Simulation summary

Q: What does r2SCAN+SOC give for Fe2Ir3 (R-3m)?
A: The m_orb(Fe) for M ∥ c is 0.085 μ_B.

Task: estimate the r2SCAN meta-GGA result for η-Mn3N2 (I4/mmm).
Answer: Bader volume averaged over Mn sites 10.6 Å³ and Bader volume averaged over N sites 10.6 Å³

Q: What does r2SCAN+SOC give for ordered Hf0.5Ti0.5Zr2Si2 (P4/m) (+1% biaxial strain parallel to (001))?
A: The theoretical Eg is 0.0 eV.

Q: What does HSE06 hybrid DFT give for BaIn2O4 (Fd-3m)?
A: The theoretical smallest direct gap is 3.28 eV, the theoretical density is 6.40 g/cm^3 and the energy relative to the most stable decomposition products is 51 meV/atom.
Measurements on BaIn2O4 (monoclinic, P21/c) find a band gap of 2.8 eV (powder, diffuse reflectance).

Task: estimate the r2SCAN meta-GGA result for TiCoPdGa (F-43m).
Answer: Drude plasma frequency 3.10 eV, vF,rms 3.68 ×10⁵ m/s and ρ0 × λ 19.1 ×10⁻¹⁶ Ω m²

Q: What does r2SCAN+rVV10 give for CsH2I3 (P-1)?
A: The theoretical lowest direct bandgap including spin-orbit interaction is 3.80 eV.

Q: What does DFT (PBEsol) give for NpRh2Ge2 (I4/mmm) (+1% biaxial strain parallel to (110))?
A: The lattice parameter a is 4.057 Å, the cell length c is 10.53 Å, the theoretical density is 11.27 g/cm^3, the nearest-neighbor distance averaged over all atoms is 2.578 Å, the shortest Np nearest-neighbour distance is 3.118 Å and the longest Np bond length in the first coordination shell is 3.323 Å.

Task: estimate the DFT (PBEsol) result for CrB-type manganese monoboride.
Answer: λep (minority spin) 0.42 and minority-spin transport electron-phonon coupling constant 0.42

Q: What does PBEsol+D3(BJ) give for a Sn-for-Ga substitution (SnGa) (next to 3 As and 1 P) in Ga3Al3P2As4 (Pmm2) (1-in-6 replacement) (remark: doubtful: it includes the strain energy of another functional's geometry)?
A: The substitution energy is 1.4 eV.

Q: What does r2SCAN+rVV10 give for Rb2PdSe2 (Immm)?
A: The rms displacement of Se along the a axis at 298 K is 0.099 Å, the rms displacement of Se along the b axis at 298 K is 0.094 Å and the rms displacement of Se along c at 298 K is 0.144 Å.

Task: estimate the r2SCAN+rVV10 result for the 121Sb Mössbauer spectrum of Na3AmSb2 (P-3m1).
Answer: δIS (Sb, rel. to InSb) 0.88 mm/s, quadrupolar coupling constant at the Sb nucleus -3.65 mm/s, Vzz(Sb) 8.34 ×10²¹ V/m² and η of the EFG at Sb 0.00

Task: estimate the r2SCAN meta-GGA result for Mg2Pd5Zn5 (C2/m).
Answer: ε2 at 0.5 eV excluding the intraband (Drude) term 89, ε2 at 0.75 eV excluding the intraband (Drude) term 62, ε2 at 1 eV excluding the intraband (Drude) term 31, ε2 at 1.25 eV excluding the intraband (Drude) term 19, ε2 at 1.5 eV excluding the intraband (Drude) term 15 and ε2 at 2 eV excluding the intraband (Drude) term 8.7

Task: estimate the HSE06 hybrid DFT result for Na2Cr2PuS6 (C2/m).
Answer: theoretical Eg 1.9 eV

Task: estimate the r2SCAN+U result for CrSnIrO6 (P4_2nm).
Answer: energy above hull (E_hull) 43 meV/atom, theoretical density 7.76 g/cm^3 and formation energy per atom including spin-orbit coupling -1.684 eV per atom

Task: estimate the r2SCAN meta-GGA result for Li2AuSn2 (I4_1/amd).
Answer: gold 5d occupation number per atom 9.7, mean energy of the filled gold 5d states measured from the Fermi level -4.95 eV, tin 5s occupation number per atom 1.5, mean energy of the filled tin 5s states measured from the Fermi level -7.28 eV, tin 5p occupation number per atom 3.1 and mean energy of the filled tin 5p states measured from the Fermi level -2.66 eV

Task: estimate the r2SCAN with HSE06 band edges result for an Ir-for-La substitution (IrLa) in hexagonal lanthanum oxide (P-3m1).
Answer: unpaired electron number in the q = -2 state 0.00

Q: What does the study of a defect in HSE06 (with r2SCAN's lattice and size correction) give for a Ru-for-Zn substitution (RuZn) in ZnBe2Se3 (Cc)?
A: The HSE06 donor charge transition level below the conduction band minimum is 2.66 eV, the acceptor transition level of the defect above the valence band maximum (HSE06) is 1.86 eV and the min(ET − EV, EC − ET) for the deepest defect level in HSE06 is 1.66 eV.

Task: estimate the r2SCAN meta-GGA result for Ba2Zn2As2O (P63/mmc).
Answer: conduction-band Fröhlich electron–phonon coupling constant 0.348, stabilisation energy of the electron polaron 10 meV, polaron-renormalized electron effective mass 0.080 m0, Frohlich coupling strength for holes 0.677, Eb (hole polaron) 20 meV and m* (hole polaron) 0.46 m0

Task: estimate the r2SCAN+rVV10 result for a (120) slab of KMoSbO5 (P2_1/c).
Answer: VBM depth below vacuum 6.1 eV

Q: What does r2SCAN+rVV10 give for SrTe3 (P-42_1m)?
A: The bulk modulus is 33 GPa.

Q: What does r2SCAN meta-GGA give for NaLiSiF6 (P312)?
A: The density-of-states mass of conduction electrons is 0.62 m0, the electron effective density of states (Nc) at room temperature is 1.2e+19 cm^-3, the E_CB2 − E_CB1 is 4.52 eV, the effective mass of holes is 36 m0, the valence-band density-of-states effective mass is 37 m0 and the 300 K effective density of valence-band states NV is 5.7e+21 cm^-3.

Task: estimate the r2SCAN+SOC result for holes in antimony pentoxide (C2/c) (remark: The undoped crystal's own electrons and holes change the coefficient by 10 μV/K or more up to 10¹⁸ per cm³ at 900 K, and the second set's often at heavier doping and lower temperature too. Those values hang on the gap, and on giving electrons and holes the same relaxation time. r2SCAN usually makes a gap too narrow. HSE06 gives these bands a gap of 2.34 eV).
Answer: thermoelectric power (TEP) at room temperature with doping of 1e+18 per cubic centimetre 727 uV/K, thermoelectric power (TEP) at room temperature with doping of 1e+19 per cubic centimetre 529 uV/K, thermoelectric power (TEP) at room temperature with doping of 1e+20 per cubic centimetre 336 uV/K and thermoelectric power (TEP) at room temperature with doping of 1e+21 per cubic centimetre 167 uV/K

Task: estimate the PET-OMAD-S (machine-learned potential) result for Hf2GaC (R3m) (remark: without LO-TO splitting).
Answer: top zone-centre optical mode 599 cm⁻¹

Task: estimate the r2SCAN meta-GGA result for Mg2Pd3Au3 (Pmmm).
Answer: palladium 4d occupation number per atom 9.5, mean energy of the filled palladium 4d states measured from the Fermi level -2.42 eV, gold 5d occupation number per atom 9.8 and mean energy of the filled gold 5d states measured from the Fermi level -4.49 eV

Task: estimate the HSE06 hybrid DFT result for RbAg2PSeS3 (Cm).
Answer: theoretical Eg 2.0 eV

Task: estimate the r2SCAN+U shifted to the HSE06 gap result for Co5RhO8 (R-3m).
Answer: direct optical absorption onset E_onset at 1 μm⁻¹ 3.12 eV, theoretical onset–gap separation (E_onset − E_gap) 0.10 eV, direct optical absorption onset E_onset at 10 μm⁻¹ 3.45 eV, absorption coefficient at 589 nm from direct transitions 0.00 per μm and ideal solar cell efficiency for a 0.5 μm thick absorber with direct absorption only 3.3 %

Q: What does HSE06 on a learned potential's paths give for Tl vacancy migration in TlHg5Cl11 (C2/m) (ion charge: 1, path: the easiest)?
A: The barrier height for migration is 1.56 eV.

Q: What does r2SCAN meta-GGA give for Sc5MgAl6 (Immm)?
A: The Vzz(Mg) is -0.41 ×10²¹ V/m², the η of the EFG at Mg is 0.53, the magnitude of CQ(Mg) is 1.96 MHz and the highest Mg NQR frequency is 0.561 MHz.

Q: What does r2SCAN meta-GGA give for SrAu3 (Pmmm)?
A: The optical dielectric constant (real part, 633 nm) is -7.1 and the optical dielectric constant (imaginary part, 633 nm) is 15.

Q: What does r2SCAN meta-GGA give for CuCdRhF6 (P4_2nm)?
A: The energy above hull (E_hull) is 106 meV/atom, the E_coh is 3.62 eV per atom and the theoretical density is 5.49 g/cm^3.

Task: estimate the r2SCAN meta-GGA result for SrAuSn (Pnma).
Answer: ε2 at 0.5 eV excluding the intraband (Drude) term 17, ε2 at 0.75 eV excluding the intraband (Drude) term 24, ε2 at 1 eV excluding the intraband (Drude) term 25, ε2 at 1.25 eV excluding the intraband (Drude) term 22, ε2 at 1.5 eV excluding the intraband (Drude) term 16 and ε2 at 2 eV excluding the intraband (Drude) term 18

Task: estimate the OFR2 result for FePd2Au (P4/mmm).
Answer: V/N 15 Å^3/atom